Computed values

The (100) surface of perovskite NdTiO3 (terminated by 2 O, with Nd beneath, from the bulk band edges) was studied in HSE (remark: 4f levels left out), where its surface IP equals 3.7 eV.

monoclinic SrPb5Se6 (space group C2/m) was studied in PET-OMat-S (machine-learned potential), where its wavenumber of the lowest-lying optical phonon at the Brillouin zone centre (negative if imaginary) equals 39.28 cm^-1.

The (100) surface of tetragonal MgLaIrSi2 (space group I-4m2) (8.2 Å film) was studied in N12, where its DOS near E_F (about ±0.2 eV) equals 0.703 states/eV per atom.

orthorhombic Co2Cu3Pd3 (space group Pmmn) (2 + 2 superlattice) was studied in MACE-MPA-0 (machine-learned potential), where its isotropic shear modulus μ (Hill approximation) equals 57.97 GPa, its Young's modulus E in the Hill approximation equals 154.4 GPa, its Poisson's ratio from the Hill-averaged bulk and shear moduli equals 0.332, its polycrystalline P-wave velocity equals 4.835 km/s, its speed of sound (shear waves, polycrystal) equals 2.425 km/s and its Debye characteristic temperature from elastic data equals 342.5 K.

Within GFN1-xTB (tight binding), Ag3CuCl4 (space group I-42m) (+2.4% biaxial strain in the (100) plane) is found to have an energy difference ΔE with respect to the unstrained lattice of 1.981 meV/atom and a mean in-plane stress (negative in compression) of 0.538 GPa.

La3SbN2 (space group Pmmn) was studied in r²SCAN, where its energy above the convex hull equals 13 meV/atom, its cohesive energy per atom equals 5.54 eV/atom, its crystallographic density D_x equals 6.37 g/cm³ and its DFT+SOC formation energy equals -1.556 eV/atom.

C13H16FN5O2S2 (space group P-1) was studied in r²SCAN+rVV10, where its electric field gradient V_zz at F equals 27.4 ×10²¹ V/m² and its η_Q(F) equals 0.22.

Within r²SCAN+rVV10, NH4F (space group P63mc) is found to have a m_e* of 0.64 m₀.

NaCdVO4 (space group Cmcm) was studied in r²SCAN, where its electric field gradient V_zz at V equals -0.81 ×10²¹ V/m², its η_Q(V) equals 0.45, its absolute value of the nuclear quadrupole coupling constant of vanadium equals 1.02 MHz and its highest pure quadrupole resonance frequency of vanadium equals 0.214 MHz.

Within r²SCAN, rhombohedral RuRh2IrGa4 (space group R-3m) is found to have a real part ε_1 of the complex permittivity for 633 nm light of 4.3 and an imaginary relative permittivity (2nk) at 633 nm of 18.

Within r²SCAN, monoclinic CrRh2Se4 (space group C2/m) is found to have a normalized volume derivative of the magnetic moment, (V/M)(dM/dV) of 0.59 and a bulk modulus (K) of 74.3 GPa.

orthorhombic Hf5SnSe12 (space group F222) was studied in PET-OMat-S (machine-learned potential), where its volume per atom equals 27 Å3/atom.

tetragonal Rb4CdV5O15Cl (space group P4) was studied in r²SCAN, where its electric field gradient V_zz at Rb equals -4.02 ×10²¹ V/m², its η_Q(Rb) equals 0.32, its absolute value of the nuclear quadrupole coupling constant of rubidium equals 13.0 MHz, its highest pure quadrupole resonance frequency of rubidium equals 6.60 MHz, its electric field gradient V_zz at Cd equals 9.03 ×10²¹ V/m² and its η_Q(Cd) equals 0.00.

Within PET-OMATPES (a learned potential that was trained on r²SCAN), at its own relaxed structure and not DFT's, orthorhombic Ni4B3 (space group Pnma) is found to have an enthalpy of formation of -0.3 eV/atom. Measurements on it find a formation enthalpy of -179.1 kJ/mol, or -0.2652 eV/atom (orthorhombic, 298 K).

Within r²SCAN, Ta5Mn (space group Cmmm) is found to have a volume per atom of 17 Å3/atom.

monoclinic Bi3InSn2Se8 (space group C2/m) was studied in HSE, where its calculated smallest direct gap equals 0.74 eV and its calculated band gap with SOC equals 0.09 eV.

tetragonal ThCr2Ge2 (space group I4/mmm) was studied in r²SCAN, where its incompressibility equals 108 GPa.

TaRuRhGa (space group F-43m) was studied in GGA-PBEsol, where its DOS near E_F (about ±0.2 eV) equals 0.947 states/eV per atom and its mean Fermi speed equals 2.454 10⁵ m/s.

Pb5SSe2Te2 (space group R3m) was studied in r²SCAN (remark: doubtful), where its m_e* equals 0.18 m₀.

Within r²SCAN, Au6GaAl2 (space group C2/c) is found to have a Drude plasma energy ħΩ_p of 6.22 eV, a root-mean-square Fermi velocity of 9.41 ×10⁵ m/s, a ρλ of 12.7 ×10⁻¹⁶ Ω m², a smallest principal plasma frequency of 5.28 eV, a ħω_p (max) of 7.00 eV and a ρλ product along the best axis of 10.5 ×10⁻¹⁶ Ω m².

monoclinic Nb4CoNi3Si4 (space group Pm) was studied in r²SCAN, where its avg. NN distance at the Nb site (11 neighbors) equals 2.746 Å.

tetragonal ordered Mg0.25Zn0.75O (space group I-42m) was studied in HSE, where its calculated E_g (direct) equals 3.053 eV. Measurements on Mg0.25Zn0.75O (alloy, P63mc) find a band gap of 3.83 eV (film, optical absorption).

Within HSE, AgTiO(AsO4) (space group C2/c) is found to have a calculated smallest direct gap of 3.08 eV and a calculated band gap with SOC of 3.03 eV.

monoclinic TeSe4 (space group Cc) was studied in r²SCAN+rVV10, where its magnetic moment per atom equals 0.0 Bohr magnetons per atom.

Within r²SCAN+rVV10 with HSE06 band edges, C2/c Bi2Se3O10(11-1) on P3121 Te(10-10) is found to have a band offset VBM(Bi2Se3O10) − VBM(Te) of -3.16 eV.

hexagonal Ti5Mo (space group P6/mmm) was studied in r²SCAN+rVV10 (remark: doubtful: it includes the strain energy of another functional's geometry), where its enthalpy of formation equals 0.0 eV/atom.

monoclinic Rb2TbTmTe4 (space group P2/m) was studied in r²SCAN+rVV10 shifted to the HSE06 gap (remark: 4f levels left out), where its calculated absorption onset relative to the band gap equals 0.93 eV, its absorption threshold for vertical transitions at α = 10 μm⁻¹ equals 2.95 eV, its α_direct at λ = 589 nm equals 0.033 per μm and its theoretical maximum power conversion efficiency of a 0.5 μm thick solar cell from direct absorption equals 5.5 %.

Ba(BF4)F (space group Amm2) was studied in r²SCAN, where its c-axis hole effective mass equals 6.1 m₀, its hole eff. mass (b direction) equals 8.0 m₀ and its hole effective mass along the a axis equals 23 m₀.

LiUNbO6 (space group P21/c) was studied in r²SCAN, where its electric field gradient V_zz at Li equals -0.23 ×10²¹ V/m², its η_Q(Li) equals 0.11, its absolute value of the nuclear quadrupole coupling constant of lithium equals 0.227 MHz, its highest pure quadrupole resonance frequency of lithium equals 0.114 MHz, its electric field gradient V_zz at U equals 73.4 ×10²¹ V/m² and its η_Q(U) equals 0.19.

Within r²SCAN+U, triclinic CrTa2O5N (space group P1) is found to have a single-crystal elastic constant C44 of 118 GPa, a single-crystal elastic constant C55 of 118 GPa, a single-crystal elastic constant C66 of 221 GPa, a single-crystal elastic constant C14 of 0.2 GPa, a single-crystal elastic constant C15 of -2.2 GPa and a single-crystal elastic constant C16 of -0.7 GPa.

Within r²SCAN+D3(BJ)-ATM, a neutral Br vacancy (site 2 of 2) in Rb4AuBr3 (space group Cmmm) (32-atom cell) is found to have a calculated largest gap near E_F of 2.982 eV and a calculated E_LUMO − E_HOMO of 0.458 eV.

hexagonal HoCuGe (space group P63mc) was studied in r²SCAN, where its real part ε_1 of the complex permittivity for 633 nm light equals 1.5 and its imaginary relative permittivity (2nk) at 633 nm equals 36.